At the DFT-PBE level, ZnMn in Pm-3m, No. 221 (+1% biaxial strain parallel to (110)) shows an electronic density of states near the Fermi level (within about 0.2 eV) of 0.498 states/eV per atom, a mean carrier speed at the Fermi energy of 2.886 10⁵ m/s, a spin polarization P close to the Fermi level of -45.03 % and a highest spin moment of any atom of 2.748 μ_B. In the lab, unstrained Mn0.50Zn0.50 (alloy, β1, CsCl type, Pm-3m) shows an ordered moment of 3.4 μB (for Mn, canted, total Mn moment, neutron diffraction). According to DFT (LDA), a sheet of GaTe in R3m (3 layers) has an energy of cleavage of 0.17 J/m2. At the PET-OMat-S (machine-learned potential) level, BaSi in Cmcm shows a V/N of 32.0 Å³ per atom. As measured, BaSi (Cmcm) has a volume of 30.97 Å³/atom (diffraction). According to DFT-PBE, AlB2-type vanadium diboride (-0.75% [11-20] uniaxial strain) has an electronic density of states near the Fermi level (within about 0.2 eV) of 0.393 states/eV per atom and a mean carrier speed at the Fermi energy of 5.014 10⁵ m/s. At the PBEsol+D3 level, a phosphorus-for-selenium substitution in Sn3S5Se in P3m1, No. 156 (1 in every 4 substituted) (remark: doubtful: the moment doesn't fit the electron count, so bands are partly filled on this k-mesh) shows a total spin moment ms of the cell of 0.768 μ_B and a highest spin moment of any atom of 0.124 μ_B. At the isotropic Eliashberg theory in PBEsol level, SrGa7 in P4/mmm shows a superconducting critical temperature Tc from the isotropic Eliashberg equations of 0.4 K. According to r2SCAN+rVV10, Al2PtI8 in C2/m, No. 12 has a mass density of 4.82 g/cm3, a formation energy with respect to competing phases of 17 meV/atom and a cohesion energy of 2.86 eV per atom. At the DFT-r2SCAN level, Sn2PbCa3 in P4/mmm, No. 123 shows a magnetic moment per atom of 0.00 μB/atom. At the DFT (LDA) level, cubic cadmium fluoride (at a pressure of 2.5 GPa) shows an electron effective mass m* of 0.38 mₑ. Experiment gives CdF2 (Fm-3m) at ambient pressure an electron mass of 0.4 m_e. At the DFT-PBEsol level, AlB2-type molybdenum diboride shows a ΔEf of -0.34 eV per atom. In experiments on it, the formation enthalpy is -96.2 kJ/mol (hexagonal, 298 K). According to r2SCAN+rVV10, BiMn4KAs2 in P4mm, No. 99 has a V/N of 23.1 Å³ per atom. At the DFT-PBEsol level, half-Heusler NiTiSi (-1.2% [001] uniaxial strain) (remark: doubtful) shows an electron effective mass m* of 0.90 mₑ. At the DFT-r2SCAN level, Th5CuPO9 in P-3m1, No. 164 shows a ΔEf of -3.67 eV per atom. At the DD-r2SCANH with spin-orbit coupling level, Na2CdTiS4 in I-4 shows a DD-r²SCANH direct–fundamental gap difference Eg,dir − Eg of 0.42 eV. At the PET-OMAD-S (machine-learned potential) level, ZnK4AsP in R3m, No. 160 shows a S-wave velocity of the polycrystalline material of 1.800 km s⁻¹ and a Debye temperature from elastic constants of 184.3 K. According to DFT-r2SCAN, Pt5Ba in P6/mmm, No. 191 has a mass density of 15.90 g/cm3, a cohesion energy of 5.64 eV per atom and a DOS(EF) of 0.50 per eV per atom. In experiments on it, the density is 16.21 g/cm³ (CaCu5 type, X-ray density, X-ray powder diffraction).